Calculated properties

Compound  Space group  Case  Functional  Remark  Result  lab value
AuAg<sub>4</sub>Pt  C2/m, no. 12  -  r2SCAN meta-GGA  -  energy of formation -0.05 eV per atom  -
Fe<sub>4</sub>YLa<sub>3</sub>O<sub>12</sub>  Pm, no. 6  -  r2SCAN meta-GGA  -  Neel temperature 641 K; mean field temperature 876 K; Curie Weiss temperature -810 K; magnon bandwidth 101 meV; fastest magnon speed 36 km/s  -
Na<sub>2</sub>Se<sub>2</sub>  P6<sub>3</sub>/mmc, no. 194  holes in the valence band  HSE06 + spin-orbit coupling  -  Seebeck coefficient at 600 K (doping 1e+18 per cm³) 657 μV/K; Seebeck coefficient at 600 K (doping 1e+19 per cm³) 461 μV/K; Seebeck coefficient at 600 K (doping 1e+20 per cm³) 283 μV/K; Seebeck coefficient at 600 K (doping 1e+21 per cm³) 146 μV/K  -
Ga<sub>2</sub>CuMgSc<sub>4</sub>  R-3m, no. 166  -  r2SCAN meta-GGA  -  plasma frequency 2.76 eV; rms Fermi velocity 2.74 ×10⁵ m/s; resistivity times mean free path 19.4 ×10⁻¹⁶ Ω m²; lowest plasma frequency 2.70 eV; highest plasma frequency 2.89 eV; resistivity times mean free path along best axis 18.9 ×10⁻¹⁶ Ω m²  -
BaHBr  P4/nmm  -  r²SCAN+rVV10  -  largest acousto-optic figure of merit for longitudinal sound 13.39 10⁻¹⁵ s³/kg; largest Brillouin figure n⁷p²/ρv 210 10⁻⁹ m² s/kg; change of the mean refractive index with pressure 17.08 10⁻³ per GPa; largest stress-optic coefficient 6.89 per TPa  -
RuNiAs  P2<sub>1</sub>/m, no. 11  -  r2SCAN meta-GGA  -  resistivity times mean free path along worst axis 49.7 ×10⁻¹⁶ Ω m²  -
TiZnN<sub>2</sub>  I-42d, no. 122  (102) facet, TiZnN2 termination above TiZnN2  r2SCAN meta-GGA  -  filled surface states above valence top 0.35 eV; empty surface states below conduction bottom 0.27 eV; tensile surface stress averaged over directions 0.4 N/m  -
Mo<sub>2</sub>V  P-3m1, no. 164  (21-30) facet  r2SCAN meta-GGA  -  surface energy 3.22 J/m²  -
Bi<sub>2</sub>OS<sub>2</sub>  P4/nmm, no. 129  fluorine substituting for oxygen, in the growth that favours it most  r²SCAN+rVV10 with HSE06 band edges  further charges may be stable  formation energy with Fermi level at valence band top (charge +1) -1.00 eV  -
InMoO<sub>2</sub>  R-3m, no. 166  -  rSCAN  -  density of states within about 0.2 eV of the Fermi level 0.441 states/eV per atom; mean Fermi velocity 5.875 10⁵ m/s  -
HfN  P63/mmc  (10-10) surface, 13.5 Å film  r²SCAN+D3(BJ)  -  density of states within about 0.2 eV of the Fermi level 0.316 states/eV per atom  -
α-Co<sub>2</sub>SiO<sub>4</sub>  -  -  r2SCAN meta-GGA  -  isotropic shear modulus 62.9 GPa; isotropic Young's modulus 166 GPa; isotropic Poisson's ratio 0.318; elastic constant C11 198 GPa; elastic constant C12 104 GPa; elastic constant C13 109 GPa  shear modulus 62 GPa (olivine, single crystal, 298 K, Hill average of single-crystal constants, resonance), Poisson's ratio 0.316 (olivine, single crystal, 298 K, Hill average of single-crystal constants, resonance)
SnSb<sub>2</sub>Te<sub>4</sub>  R-3m, no. 166  temperature: 300  HSE06+D3  k-mesh untested  lattice thermal conductivity in its best direction at 300 K by the Boltzmann equation in HSE06 2.04 W/(m K); mean lattice thermal conductivity with one isotope of each element at 300 K by the Boltzmann equation in HSE06 1.84 W/(m K); lattice thermal conductivity along a at 300 K by the Boltzmann equation in HSE06 2.04 W/(m K); lattice thermal conductivity along b at 300 K by the Boltzmann equation in HSE06 2.04 W/(m K); lattice thermal conductivity along c at 300 K by the Boltzmann equation in HSE06 1.41 W/(m K)  thermal conductivity 0.56 W/(m K) (320 K, less the electrons' part)
CsCl-type LaCd  Pm-3m, no. 221  -  r2SCAN meta-GGA  -  density of states within about 0.2 eV of the Fermi level 1.304 states/eV per atom; mean Fermi velocity 2.921 10⁵ m/s; shear modulus (Hill average) 19.28 GPa; Young's modulus (Hill average) 50.79 GPa; elastic constant C11 57.98 GPa; elastic constant C12 40.41 GPa  -
Mn<sub>3</sub>BaAs<sub>3</sub>  P6<sub>3</sub>/m, no. 176  -  r2SCAN meta-GGA  -  energy of formation -0.73 eV per atom  -
Be<sub>2</sub>CsSbCl<sub>8</sub>  R-3, no. 148  -  r²SCAN+rVV10  -  hole mass (in the ab plane) 3.0 m_e; hole mass (along c) 3.1 m_e  -